Calculated properties

r²SCAN run on BaMgAu2Al2 (P-3m1, no. 164) finished: mean atomic volume = 23.2 Å3/atom
r2SCAN+U run on LiMn2O3 (P-1) finished: mean atomic volume = 9.7 Å3/atom
r2SCAN+rVV10 run on NbTe2 (niobium ditelluride) (P-6m2, no. 187) finished: mean atomic volume = 27.5 Å3/atom [lab value: NbTe2 (C2/m): volume = 26.20 Å³/atom (diffraction)]
EAM (force field) run on Fe2Pd5 (C2/c, no. 15), uniaxial strain ∥ [010]: -2.4% finished: mean atomic volume = 13.9 Å3/atom
HSE run on NbNiSi3 (Cmmm, no. 65) finished: mean atomic volume = 14.1 Å3/atom
r²SCAN run on Sr2AuZn4Ge3 (P-4m2, no. 115) finished: mean atomic volume = 20.2 Å3/atom
r2SCAN+rVV10 run on C7H7LiO4 (P21/c, no. 14) finished: mean atomic volume = 9.5 Å3/atom
vdW-DF-cx run on InAlS2 (P3m1) finished: mean atomic volume = 26.0 Å3/atom